Simulation summary

| Formula | Space group | experimental value | Method | Result |
|---|---|---|---|---|
| CoTi4Te8 | C2/m | - | r2SCAN+rVV10 | m(Co) 1.74 μ_B |
| Al₂Pt₉Rh | No. 123 | - | DFT (r2SCAN) | m(Rh) 1.01 μ_B |
| La6NiSn2 | P-62m | - | DFT (r2SCAN) | m(Ni) 0.12 μ_B; m(Sn) -0.05 μ_B |
| AgCuSbO4 | Imma | - | DFT (r2SCAN) | m(Cu) 0.64 μ_B |
| Cr₅Mo | No. 65 | - | DFT (r2SCAN) | m(Mo) -1.04 μ_B |
| CsNb₂O₈U | No. 164 | - | r2SCAN+U | m(U) 0.90 μ_B |
| CoCuMnTe₃ | No. 11 | - | r2SCAN+rVV10 | m(Co) -1.88 μ_B; m(Mn) 3.90 μ_B |
| Br₆KPuTl | No. 163 | - | r2SCAN+rVV10 | m(Pu) 4.03 μ_B; m(Br) -0.04 μ_B |
| CoIrNi₁₄ | No. 38 | - | DFT (r2SCAN) | m(Co) 2.03 μ_B; m(Ir) 0.68 μ_B |
| Ba2LaAu | P4mm | - | DFT (r2SCAN) | m(La) 0.10 μ_B |
| Ge₂Sc₅Te₂ | No. 64 | - | DFT (r2SCAN) | m(Ge) -0.04 μ_B |
| PuMgRuRh | F-43m | - | DFT (r2SCAN) | m(Pu) 4.38 μ_B; m(Ru) -0.48 μ_B; m(Rh) -0.23 μ_B |
| TlCaCrF6 | Imma | - | r2SCAN+U | m(Cr) 2.39 μ_B |
| LaMgSn | No. 129 | - | DFT (r2SCAN) | m(La) 0.32 μ_B; m(Mg) 0.04 μ_B; m(Sn) -0.05 μ_B |
| CeF₂LaS₂ | No. 99 | - | DFT (r2SCAN) | m(Ce) 0.96 μ_B |
| CoFe₂V | No. 123 | - | DFT (r2SCAN) | m(V) -1.55 μ_B; m(Fe) 2.70 μ_B; m(Co) 1.87 μ_B |
| NiRh₂V | No. 123 | - | DFT (r2SCAN) | m(V) -0.48 μ_B; m(Ni) 0.63 μ_B; m(Rh) 0.33 μ_B |
| orthorhombic perovskite CuO₃Se | - | CuO3Se (monoclinic, P21/c): ordered moment = 0.46 μB (for Cu, 1.5 K, neutron diffraction) | DFT (r2SCAN) | m(Cu) 0.66 μ_B |
| Ni₇Pt | No. 225 | - | DFT (r2SCAN) | m(Pt) 0.30 μ_B |
| Co₅FeIn₄ | No. 123 | - | DFT (r2SCAN) | m(Fe) 3.12 μ_B |
| Al₄CrLa | No. 51 | - | DFT (r2SCAN) | m(Cr) 2.59 μ_B |
| Mn₃NiRh₄ | No. 47 | - | DFT (r2SCAN) | m(Ni) 0.78 μ_B |
| PSr₂ | No. 166 | - | r2SCAN+rVV10 | m(Sr) 0.04 μ_B; m(P) 0.07 μ_B |
| Fe₆Ni₅Pd | No. 65 | - | DFT (r2SCAN) | m(Pd) 0.32 μ_B |
| Fe₄Sb₂Y | No. 136 | - | DFT (r2SCAN) | m(Y) -0.14 μ_B; m(Fe) 2.78 μ_B |
| PbCrTcO6 | P312 | - | DFT (r2SCAN) | m(Cr) 2.06 μ_B; m(Tc) 0.42 μ_B |
| CoRh₂Ta | No. 123 | - | DFT (r2SCAN) | m(Ta) -0.21 μ_B; m(Co) 1.70 μ_B; m(Rh) 0.18 μ_B |
| FeRhPt4 | P-1 | - | DFT (r2SCAN) | m(Fe) 3.50 μ_B; m(Rh) 1.09 μ_B |
| CoSc₃Zr | No. 12 | - | DFT (r2SCAN) | m(Zr) 0.05 μ_B; m(Co) 0.07 μ_B |
| C₂H₁₄CuF₈N₂O₄V₂ | No. 2 | - | r2SCAN+U+rVV10 | m(Cu) -0.75 μ_B; m(V) 0.72 μ_B |
| Ba₃F₁₀Pa | No. 63 | - | DFT (r2SCAN) | m(Pa) 0.79 μ_B |
| In₂La₂Mg | No. 127 | - | DFT (r2SCAN) | m(La) 0.07 μ_B; m(Mg) 0.04 μ_B |